DFT results

CrWP₈ in C2
functional: PBEsol
calculated band gap: 0.00 eV

Na2ZnSn2S6 in Fdd2
functional: r2SCAN+rVV10 and r2SCAN
electron Frohlich coupling: 1.26
electron polaron binding: 36 meV
electron polaron mass: 0.38 m_e
hole Frohlich coupling: 3.58
hole polaron binding: 105 meV
mean longitudinal polar phonon: 28 meV

YRh₇ in Fm3̄m
functional: r2SCAN
shear modulus: 121 GPa
Young's modulus: 308 GPa
Poisson ratio: 0.27
density: 11.4 g/cm³
hydrostatic bulk modulus: 224 GPa
universal anisotropy index: 0.44

Li₂MgN₂H₂ in Pbcn
functional: HSE06
calculated band gap: 3.78 eV

Sr₇GeN₆ in Pbcn, Li on the Sr site, 8d: 0.04, 0.24, 0.52
functional: r2SCAN with HSE06 band edges
remark: further charges may be stable
unpaired electrons (charge 0): 1
unpaired electrons (charge -1): 0.00

BaYGe₂ in Cmcm
functional: PBEsol
formation energy: -0.76 eV per atom

Y₂NI₃ in C2/m
functional: r2SCAN+rVV10
volume: 30.7 Å³ per atom

Sc₃Al₂B₂ in Cmmm
functional: r2SCAN
elongation of the equilibrium shape: 1.02
flatness of the equilibrium shape: 1.179
share of the equilibrium shape on its main form of face: 25 %
mean surface energy of the equilibrium shape: 1.80 J/m²
formation energy of a 5 nm particle: -0.419 eV per atom
sphericity of the equilibrium shape: 0.94

Ba₂SnBi₂ in Immm
functional: SevenNet-0 (machine-learned potential)
volume: 39.4 Å³ per atom

Sr₂Ca₆Mn₈O₂₁ in P1
functional: r2SCAN+U
mean Bader charge (Sr): 1.58 e
mean Bader charge (Ca): 1.60 e
mean Bader charge (Mn): 1.79 e
mean Bader charge (O): -1.29 e

rocksalt calcium sulphide in Fm3̄m
functional: PBE0
remark: of the electrons alone, at long wavelengths
refractive index: 2.10
birefringence: 0.000

CsCdMnCl₆ in C2
functional: r2SCAN+U+rVV10
electron density of states mass: 6.4 m_e
effective density of conduction states at 300 K: 4e+20 per cm³
distance to the next conduction band of its spin: 3.79 eV
distance to the conduction bottom of the other spin: 2.50 eV
hole mass: 12 m_e
hole density of states mass: 7.7 m_e

Sr2YAlCr2O7 in Ima2
functional: HSE06
calculated least direct gap: 3.13 eV

SrYScTe₄ in P2/m, 300 K
functional: r2SCAN+rVV10
lattice thermal conductivity (a): 3.6 W/(m K)
lattice thermal conductivity (b): 3.9 W/(m K)
lattice thermal conductivity (c): 2.3 W/(m K)

barium monoaluminate (BaAl₂O₄) in Ama2
functional: HSE06
calculated widest gap near the Fermi level: 5.594 eV
calculated gap between filled and empty levels: 5.594 eV
lab value: BaAl2O4 (P63): optical gap 6.5 eV (roughly, at 10 K, by ultraviolet excitation spectroscopy, on a powder)

Ba₃SrNiO₅ in P4/nmm
functional: r2SCAN+U
lowest optical vibration: 34 cm⁻¹